First-principles data

crystal & symmetry & case & functional & remark & result & experiment \\
\hline
monoclinic Cd$_{4}$MgZnSe$_{5}$Te & Cm & - & HSE06 & - & wavenumber of the lowest-lying optical phonon at the Brillouin zone centre (negative if imaginary) 37.04 cm-1 & - \\
B3 AlAs & - & +2% biaxial strain in the (111) plane & r²SCAN+D4 & - & wavenumber of the lowest-lying optical phonon at the Brillouin zone centre (negative if imaginary) 345.8 cm-1; relative permittivity ε$_{r}$ (electronic contribution, averaged over directions) 8.321; zero-frequency electronic refractive index (directional average) 2.885; birefringence (n$_{e}$ − n$_{o}$) -0.043 & unstrained AlAs (F-43m): electronic permittivity 8.16, refractive index 3.18 (at the band-gap energy) \\
trigonal KLiHgF$_{6}$ & P312 & - & vdW-DF-cx & - & wavenumber of the lowest-lying optical phonon at the Brillouin zone centre (negative if imaginary) 56.03 cm-1 & - \\
Mg2CdZnSe4 & P-42m & - & r²SCAN+D3(BJ)-ATM & - & wavenumber of the lowest-lying optical phonon at the Brillouin zone centre (negative if imaginary) 54.03 cm-1; relative permittivity ε$_{r}$ (electronic contribution, averaged over directions) 5.214; zero-frequency electronic refractive index (directional average) 2.283; birefringence (n$_{e}$ − n$_{o}$) -0.029 & - \\
NiSnO3 & R-3 & -0.75% uniaxial strain along [11-20] & r²SCAN & - & wavenumber of the lowest-lying optical phonon at the Brillouin zone centre (negative if imaginary) 148.3 cm-1 & - \\
orthorhombic GeO$_{2}$ & C222$_{1}$ & - & r²SCAN & - & wavenumber of the lowest-lying optical phonon at the Brillouin zone centre (negative if imaginary) -55.07 cm-1; relative permittivity ε$_{r}$ (electronic contribution, averaged over directions) 2.603; zero-frequency electronic refractive index (directional average) 1.613 & GeO2 (P42/mnm): electronic permittivity 4.4 (along c); GeO2 (quartz, P3121): refractive index 1.735 \\
hexagonal UIr$_{3}$B$_{2}$ & P6/mmm & +0.5% uniaxial strain along [0001] & PBEsol & - & wavenumber of the lowest-lying optical phonon at the Brillouin zone centre (negative if imaginary) 75.11 cm-1 & - \\
monoclinic Al$_{2}$BNP$_{2}$ & Cm & - & PBEsol & - & wavenumber of the lowest-lying optical phonon at the Brillouin zone centre (negative if imaginary) 158.5 cm-1 & - \\
rhombohedral Ba$_{3}$In$_{4}$O$_{9}$ & R$\bar{3}$ & - & r²SCAN & - & wavenumber of the lowest-lying optical phonon at the Brillouin zone centre (negative if imaginary) -75.69 cm-1; relative permittivity ε$_{r}$ (electronic contribution, averaged over directions) 4.301; zero-frequency electronic refractive index (directional average) 2.074; birefringence (n$_{e}$ − n$_{o}$) 0.045 & - \\
monoclinic MgOCl & C2/m & - & r²SCAN+D3(BJ) & - & wavenumber of the lowest-lying optical phonon at the Brillouin zone centre (negative if imaginary) -158.4 cm-1 & - \\
trigonal W$_{3}$MoS$_{5}$Se$_{3}$ & P3m1 & -0.8% uniaxial strain along [11-20] & GFN1-xTB (tight binding) & doubtful: it relaxed to a cell whose proportions differ from the given one's by over 8% & wavenumber of the lowest-lying optical phonon at the Brillouin zone centre (negative if imaginary) 14.63 cm-1 & - \\
BN & Fmm2 & at 2 GPa & rev-vdW-DF2 & - & wavenumber of the lowest-lying optical phonon at the Brillouin zone centre (negative if imaginary) 734.6 cm-1 & - \\